DFT results

When CB electrons in moganite (SiO₂) is calculated with r2SCAN + SOC, the highest power factor over relaxation time (300 K) is 3.0 ×10¹⁰ W/(m K² s), the highest power factor over relaxation time (600 K) is 8.3 ×10¹⁰ W/(m K² s) and the highest power factor over relaxation time (900 K) is 15 ×10¹⁰ W/(m K² s).

When Ti3Pd4Cu2 (C2/c) is calculated with DFT-r2SCAN, the states at the Fermi level is 0.52 per eV per atom.

When Na₈TiO₆ (I4̄) is calculated with DFT-r2SCAN, the volume is 14.0 Å³ per atom.

We ran r2SCAN+rVV10 on hexagonal C(0001) deposited on PbSb₂O₆(112̄0) and found that its shortest distance across is 2.90 Å and its interface dipole is -0.35 eV.

We ran DFT-r2SCAN on NiSbAs (P2/m) and found that its electrons per atom (filled shells, Ni 3d) is 8.8, its band centre from the Fermi level (filled shells, Ni 3d) is -2.64 eV, its electrons per atom (filled shells, Sb 5s) is 1.7, its band centre from the Fermi level (filled shells, Sb 5s) is -9.65 eV, its electrons per atom (filled shells, Sb 5p) is 3.3 and its band centre from the Fermi level (filled shells, Sb 5p) is -3.60 eV.

When Pd₃CuSb (P2₁/m) is calculated with DFT-r2SCAN, the interband ε2 (3 eV) is 9.7 and the interband ε2 (5 eV) is 6.6.

When PtTeS on HfSe2 is calculated with r2SCAN+rVV10 with HSE06 band edges (remark: this method failed a lab check: barrier for holes), the hole barrier from the lower sheet into the upper is 0.541 eV.

When CB electrons in Cs₃OCl (Pnma) is calculated with r2SCAN + SOC, the Seebeck coefficient at 300 K (doping 1e+18 per cm³) is -371 μV/K, the Seebeck coefficient at 300 K (doping 1e+19 per cm³) is -184 μV/K and the Seebeck coefficient at 300 K (doping 1e+20 per cm³) is -57 μV/K.

We ran r2SCAN+rVV10 on K3Ca2USe6 (C2/m) and found that its electron mass (along b) is 3.6 m_e, its electron mass (along a) is 8.3 m_e and its electron mass (normal to the ab plane) is 20 m_e.

We ran DFT-PBEsol on Y2WN4 (Fddd) (on the lattice of La2WN4) (remark: without LO-TO splitting) and found that its highest zone-center phonon frequency is 860 cm⁻¹.

When MgGeN₂ (I4̄2d) is calculated with RS-DDH, the calculated band gap is 4.25 eV. When MgGeN2 (Pna21) is measured, the band gap is 4.28 eV (film, optical transmittance).

When FeZn2Cu (P4/mmm) is calculated with r2SCAN+rVV10, the density of states within about 0.2 eV of the Fermi level is 0.405 states/eV per atom, the mean Fermi velocity is 6.102 10⁵ m/s, the spin polarisation near the Fermi level is -30.77 % and the largest spin moment on one atom is 2.832 μB.

When Ni2ZrSnO6 (R3) is calculated with r2SCAN+U and HSE06, the elastic constant (C15) is -1.6 GPa.

When glassy Hf₀.₆Lu₀.₄O₀.₇₂N₀.₇₂ is calculated with r2SCAN+rVV10 (remark: a learned potential made the glass), the mean Born charge (Hf) is 4.56 e, the mean Born charge (Lu) is 3.67 e, the mean Born charge (N) is -3.20 e and the mean Born charge (O) is -2.66 e.

When CuMnSbO₆ (P4₂nm) is calculated with r2SCAN+U, the energy above hull is 22 meV/atom, the density is 6.09 g/cm³ and the formation energy with spin-orbit coupling is -1.411 eV/atom.

When Ti₆IrGa₅ (Immm) is calculated with DFT-r2SCAN, the sizes of spin moments (with spin-orbit coupling, Ti) is 0.15 μB.

When Rb3Ac3NpSe8 (R-3m) is calculated with r2SCAN+rVV10, the energy above hull is 36 meV/atom, the cohesive energy is 4.68 eV/atom, the density is 5.38 g/cm³ and the formation energy with spin-orbit coupling is -1.969 eV/atom.

When Na₃Sb(101̄0) on top of Y₂SiO₅(111̄) is calculated with r2SCAN+rVV10 with HSE06 band edges, the valence offset (film less substrate) is 4.10 eV and the conduction offset (film less substrate) is -1.57 eV.

We ran DFT-r2SCAN on TmMgSn (I4/mmm) and found that its volume is 24.7 Å³ per atom.

When 119Sn Mössbauer spectroscopy of Ti₅Nb₅Sn₆ (Amm2) is calculated with DFT-r2SCAN, the mean isomer shift against CaSnO3 or SnO2 is 1.64 mm/s.

We ran DFT-r2SCAN on CaGa₃Al₄ (P4/mmm) and found that its reflectance (450 nm) is 71 %, its reflectance (550 nm) is 60 %, its reflectance (633 nm) is 65 % and its reflectance (650 nm) is 66 %.

We ran DFT-r2SCAN on the (10-12) surface of Sc2Fe3Si (P63/mmc) (ending in Sc over 2 Fe, Sc and Fe) and found that its outer atoms move out from slab middle (Sc) is -0.15 Å.

When the H interstitial in Bi₁₂TiO₂₀ (I23) is calculated with DFT-HSE06, the transition level above valence band (+1/-1) is 2.97 eV and the transition level below conduction band (+1/-1) is 0.56 eV.

When glassy 87SiO₂-13ZnO (mol%) is calculated with DFT-r2SCAN (remark: a learned potential made the glass), the static dielectric constant is 4.398.

We ran r2SCAN with HSE06 band edges on a Cd antisite on the Ag site in AgCd₂GaS₄ (I4̄2m) (in the growth that favours it most) and found that its formation energy with Fermi level in mid gap is -0.12 eV.

When Na₂RaSnS₄ (I4̄2m) is calculated with r2SCAN+rVV10 shifted to the HSE06 gap, the onset of direct absorption at 1 per μm is 3.60 eV, the calculated onset above band gap is 0.08 eV, the onset of direct absorption at 10 per μm is 4.12 eV, the direct absorption at 589 nm is 0.00 per μm and the efficiency of an ideal solar cell 0.5 μm thick by direct absorption is 0.9 %.

When La₂Fe₅C₄ (Fmmm) is calculated with DFT-r2SCAN, the mean Bader basin volume (La) is 18.4 Å³, the mean Bader basin volume (Fe) is 10.1 Å³ and the mean Bader basin volume (C) is 10.5 Å³.

We ran r2SCAN+rVV10 on Ga₇Te₁₀ (R32) and found that its band centre from the valence band top (filled shells, Te 5p) is -2.63 eV.

When ordered Mg₀.₅Zn₀.₅S₀.₇₅Se₀.₂₅ (Pm) (-0.8% uniaxial strain along [010]) is calculated with DFT-r2SCAN, the lowest optical phonon at the zone centre (negative if imaginary) is 66.43 cm⁻¹, the mean electronic relative permittivity is 4.700 and the long-wavelength refractive index (mean over directions) is 2.168.

We ran DFT-r2SCAN on LiTlPdO₄ (Imma) and found that its volume is 13.1 Å³ per atom.

We ran DFT-r2SCAN on a neutral missing Ag atom in AgMg₂InS₄ (I4̄2m) (Ag-rich) and found that its formation energy is 1.77 eV.

We ran r2SCAN+rVV10 on SrYBr5 (P21/m) and found that its mean electron effective mass is 9.40 electron masses.